DFT results

Hf₆NiTe₂ [P-62m] by DFT-r2SCAN -> shear modulus 70.0 GPa, Young's modulus 178 GPa, Poisson ratio 0.27, density 12.5 g/cm³, hydrostatic bulk modulus 132 GPa, universal anisotropy index 0.05
Ta₃Se₄ [C2/m] by DFT-r2SCAN -> shear modulus 60.9 GPa, Young's modulus 152 GPa, Poisson ratio 0.25, density 10.2 g/cm³, hydrostatic bulk modulus 97.4 GPa, universal anisotropy index 0.37
Na₂GeS₃ [P2₁/c] by DFT-r2SCAN -> shear modulus 12.7 GPa, Young's modulus 31.8 GPa, Poisson ratio 0.25, density 2.53 g/cm³, hydrostatic bulk modulus 20.9 GPa, universal anisotropy index 0.44; vs experimental value: density = 2.51 g/cm³ (monoclinic)
Ba2BiScO6 [Fm-3m] by DFT-r2SCAN -> shear modulus 88.6 GPa, Young's modulus 219 GPa, Poisson ratio 0.24, density 7.04 g/cm³, hydrostatic bulk modulus 138 GPa, universal anisotropy index 0.01
HfZrRu₂ [Fm-3m] by DFT-r2SCAN -> shear modulus 99.2 GPa, Young's modulus 256 GPa, Poisson ratio 0.29, density 11.5 g/cm³, hydrostatic bulk modulus 201 GPa, universal anisotropy index 0.42
LaRhIrP2 [P4/nmm] by DFT-r2SCAN -> shear modulus 76.7 GPa, Young's modulus 201 GPa, Poisson ratio 0.31, density 9.65 g/cm³, hydrostatic bulk modulus 174 GPa, universal anisotropy index 0.08
YMnRhSi2 [I-4m2] by DFT-r2SCAN -> shear modulus 83.4 GPa, Young's modulus 208 GPa, Poisson ratio 0.24, density 6.14 g/cm³, hydrostatic bulk modulus 135 GPa, universal anisotropy index 0.08
PtSi [P4/nmm] by DFT-r2SCAN -> shear modulus 91.3 GPa, Young's modulus 237 GPa, Poisson ratio 0.30, density 12.8 g/cm³, hydrostatic bulk modulus 192 GPa, universal anisotropy index 0.79; vs experimental value: PtSi (Pnma): density = 12.4 g/cm³ (300 K)
BaHf₂₀Se₁₂ [P2/m] by DFT-r2SCAN -> shear modulus 59 GPa, Young's modulus 148 GPa
ScInTe3 [Cmc21] by DFT-r2SCAN -> shear modulus 11 GPa, Young's modulus 28 GPa
WRu₃Si₂ [P4/mmm] by DFT-r2SCAN -> shear modulus 144 GPa, Young's modulus 372 GPa, Poisson ratio 0.29, density 11.5 g/cm³, hydrostatic bulk modulus 303 GPa, universal anisotropy index 0.23
Ti3Ta2MoB4 [Amm2] by DFT-r2SCAN -> shear modulus 178 GPa, Young's modulus 426 GPa, Poisson ratio 0.20, density 9.08 g/cm³, hydrostatic bulk modulus 236 GPa, universal anisotropy index 0.07
Ti2GaN [R-3m] by DFT-r2SCAN -> shear modulus 105 GPa, Young's modulus 261 GPa, Poisson ratio 0.24, density 5.77 g/cm³, hydrostatic bulk modulus 168 GPa, universal anisotropy index 0.48; vs experimental value: Ti2GaN (P63/mmc): density = 5.75 g/cm³ (theoretical density from lattice parameters), bulk modulus = 189 GPa (powder, synchrotron XRD in a diamond anvil cell to 50 GPa)
Ca₃Au₄Ga₇ [C2/m] by DFT-r2SCAN -> shear modulus 28.6 GPa, Young's modulus 76.4 GPa, Poisson ratio 0.33, density 8.47 g/cm³, hydrostatic bulk modulus 76.7 GPa, universal anisotropy index 0.94
vanadium dodecaberyllide [I4/mmm] by DFT-r2SCAN -> shear modulus 155 GPa, Young's modulus 334 GPa, Poisson ratio 0.08, density 2.45 g/cm³, hydrostatic bulk modulus 132 GPa, universal anisotropy index 0.09; vs experimental value: density = 2.39 g/cm³ (298 K)
Ca₂Rh₅AlB₂ [P4/mbm] by DFT-r2SCAN -> shear modulus 82.7 GPa, Young's modulus 212 GPa, Poisson ratio 0.29, density 7.75 g/cm³, hydrostatic bulk modulus 165 GPa, universal anisotropy index 0.22
Co₂Al₂Si [P-3m1] by DFT-r2SCAN -> shear modulus 105 GPa, Young's modulus 263 GPa, Poisson ratio 0.25, density 5.24 g/cm³, hydrostatic bulk modulus 175 GPa, universal anisotropy index 0.17
Ni3Fe6TeO15 [R3c] by r2SCAN+U -> shear modulus 85 GPa, Young's modulus 223 GPa
Fe₂CoPb [Cmcm] by DFT-r2SCAN -> shear modulus 44 GPa, Young's modulus 115 GPa
MgSb₄Se₇ [C2/m] by r2SCAN+rVV10 -> shear modulus 18.9 GPa, Young's modulus 47.4 GPa, Poisson ratio 0.25, density 5.48 g/cm³, hydrostatic bulk modulus 28.9 GPa, universal anisotropy index 1.6
TiNiP [Pnma] by DFT-r2SCAN -> shear modulus 106 GPa, Young's modulus 271 GPa, Poisson ratio 0.28, density 6.19 g/cm³, hydrostatic bulk modulus 204 GPa, universal anisotropy index 0.08
Ta₂Fe₃Si [P6₃/mmc] by DFT-r2SCAN -> shear modulus 126 GPa, Young's modulus 313 GPa
TaW₂B₄ [Immm] by DFT-r2SCAN -> shear modulus 219 GPa, Young's modulus 543 GPa, Poisson ratio 0.24, density 14.3 g/cm³, hydrostatic bulk modulus 345 GPa, universal anisotropy index 0.19
nickel hexathiohypodiphosphate [R-3] by r2SCAN+rVV10 -> shear modulus 24.3 GPa, Young's modulus 60.6 GPa, Poisson ratio 0.25, density 3.33 g/cm³, hydrostatic bulk modulus 28.4 GPa, universal anisotropy index 7.9
NaMn₂H₂Si₃BO₁₁ [P-1] by r2SCAN+U -> shear modulus 46.4 GPa, Young's modulus 118 GPa, Poisson ratio 0.27, density 3.18 g/cm³, hydrostatic bulk modulus 81.1 GPa, universal anisotropy index 0.59
SnSb₄Se₅S₂ [P-3m1] by r2SCAN+rVV10 -> shear modulus 23.3 GPa, Young's modulus 58 GPa
wilkmanite (trinickel tetraselenide) by r2SCAN+rVV10 -> shear modulus 39 GPa, Young's modulus 101 GPa
Cs2SiB4O9 [C2] by DFT-r2SCAN -> shear modulus 26 GPa, Young's modulus 64 GPa
Mg₂Te₃O₈ [C2/c] by DFT-r2SCAN -> shear modulus 35.3 GPa, Young's modulus 85.9 GPa, Poisson ratio 0.21, density 4.89 g/cm³, hydrostatic bulk modulus 50.2 GPa, universal anisotropy index 0.40
nickel(II) tellurite [R-3] by r2SCAN+U -> shear modulus 20 GPa, Young's modulus 49 GPa
Sc₃MoMn₈ [P1] by DFT-r2SCAN -> shear modulus 63.4 GPa, Young's modulus 147 GPa, Poisson ratio 0.16, density 5.79 g/cm³, hydrostatic bulk modulus 71.8 GPa, universal anisotropy index 0.06
HfZn₁₂ [I4/mmm] by DFT-r2SCAN -> shear modulus 61.5 GPa, Young's modulus 155 GPa, Poisson ratio 0.26, density 8.50 g/cm³, hydrostatic bulk modulus 108 GPa, universal anisotropy index 0.32